| formula | symmetry | case | theory | remark | volume [A^3/atom] | experiment |
|---|---|---|---|---|---|---|
| Al₆Y₂Zn | No. 12 | - | r2SCAN meta-GGA | - | 19 | - |
| Au₄MnZn₃ | No. 123 | - | r2SCAN meta-GGA | - | 16 | - |
| Sn₃Sr₂Zn₅ | No. 72 | - | r2SCAN meta-GGA | - | 23 | - |
| CsN₂₀Si₁₀Ta₄W | No. 38 | - | r2SCAN meta-GGA | - | 13 | - |
| purple plague (AuAl₂) | - | ε_biax = -0.5% in the (111) plane | r2SCAN meta-GGA | - | 18 | unstrained AuAl2 (Fm-3m): volume = 18.00 Å³/atom (diffraction) |
| MnO₉P₃Tl | No. 62 | - | r2SCAN+U | - | 15 | - |
| CsRbI2 | P4/mmm | - | PET-MAD-S 1.6+D3(BJ) (machine-learned potential) | - | 44 | - |
| GaIn3N2Sb2 | Pm | +2.4% uniaxial strain along [001] | MACE-MPA-0 (machine-learned potential) | doubtful: it relaxed to a cell whose proportions differ from the given one's by over 8% | 24 | - |
| Ge5Te4S | Imm2 | - | r2SCAN+rVV10 | - | 26 | - |
| Mg2Au2Ga | Immm | - | BEEF-vdW | - | 20 | - |
| TaW₇ | No. 12 | uniaxial strain ε = -1.6% along [100] | SevenNet-0 (machine-learned potential) | - | 16 | - |
| BeGaP₃Si | No. 160 | - | r2SCAN+rVV10 | - | 18 | - |
| Ba₂CuO₈P₂ | No. 12 | - | r2SCAN meta-GGA | - | 16 | - |
| NbTc₃Ti₂ | No. 65 | - | r2SCAN meta-GGA | - | 15 | - |
| Bi₂CeRb₃Te₆ | No. 12 | - | r2SCAN+rVV10 | - | 39 | - |
| AgAu₆Mn₂ | No. 12 | - | r2SCAN meta-GGA | - | 17 | - |
| cesium nitrate | No. 160 | - | r2SCAN+rVV10 | - | 18 | CsNO3 (P31): volume = 17.70 Å³/atom (diffraction) |
| Yb₂(C₂O₄)(HPO₃)₂·4H₂O | No. 2 | - | r2SCAN meta-GGA | - | 10 | volume = 10.27 Å³/atom (293 K, diffraction) |
| Pb₃Se₄ | No. 55 | - | r2SCAN meta-GGA | - | 31 | - |
| AlLaRu | No. 62 | - | r2SCAN meta-GGA | - | 21 | - |
| BaSe₂Tl₂ | No. 166 | - | HSE06+D3 | - | 32 | - |
| AuClCs₂ | No. 63 | ε_biax = +1.2% in the (001) plane | HSE06 hybrid DFT | - | 44 | - |
| RhSe₅Y₆ | No. 12 | - | r2SCAN meta-GGA | - | 24 | - |
| Br₆C₁₈ | No. 43 | at 1.5 GPa | DFT-LDA | - | 17 | Br6C18 (Fdd2) at ambient pressure: volume = 19.28 Å³/atom (150 K, diffraction) |
| Mg3V2O8 | Cmce | - | r2SCAN meta-GGA | - | 11 | - |
| Cd6Ni | R-3 | - | SevenNet-l3i5 (machine-learned potential) | - | 20 | - |
| Ag₄YZr | No. 123 | - | r2SCAN meta-GGA | - | 20 | - |
| As₂CaLuNi₂ | No. 164 | - | r2SCAN meta-GGA | - | 18 | - |
| As₄BaCs₄O₁₂Sr₃ | No. 146 | - | r2SCAN meta-GGA | - | 23 | - |
| Ba2ZrTiO6 | Fm-3m | - | DFT (PBEsol) | - | 14 | - |
| BeHg₃Mg₂Se₃Te₃ | No. 8 | - | r2SCAN meta-GGA | - | 29 | - |
| Cs₂IrO₆Rb | No. 225 | - | r2SCAN meta-GGA | - | 19 | - |